Computed values

* SrGe4O9 in P321: r²SCAN formation energy from the elements -2.08 eV atom⁻¹
* Rb2AgInBr4 in P2/m: MACE-MPA-0 (machine-learned potential) formation energy from the elements -1.22 eV atom⁻¹
* InTi2Ge in P4/mmm: TPSS formation energy from the elements -0.38 eV atom⁻¹
* C2H10N2Te5 in P21212: vdW-DF2 (remark: doubtful: it includes the strain energy of another functional's geometry) formation energy from the elements 0.15 eV atom⁻¹
* Al2GaBSb4 in Pm: PET-OMAD-S (machine-learned potential) formation energy from the elements 0.08 eV atom⁻¹
* silica in I-4: r2SCAN+D3(BJ)-ATM formation energy from the elements -3.01 eV atom⁻¹ [experiment: SiO2 (P3221): formation enthalpy -910.6 kJ/mol (298.15 K, CODATA key value)]
* Mn2B3 in Cmcm: r²SCAN formation energy from the elements -0.35 eV atom⁻¹
* SrBa5O6 in C2/m: r²SCAN formation energy from the elements -2.78 eV atom⁻¹
* C12H17BO4S in P-1: r2SCAN+rVV10 formation energy from the elements -0.34 eV atom⁻¹
* ZnHg2Mg2S5 in Cm: HSE06 formation energy from the elements -0.91 eV atom⁻¹
* BaYAuTeSe2 in Cmcm: r2SCAN+rVV10 formation energy from the elements -1.62 eV atom⁻¹
* BaIrTe3 in Cmcm: r²SCAN formation energy from the elements -0.81 eV atom⁻¹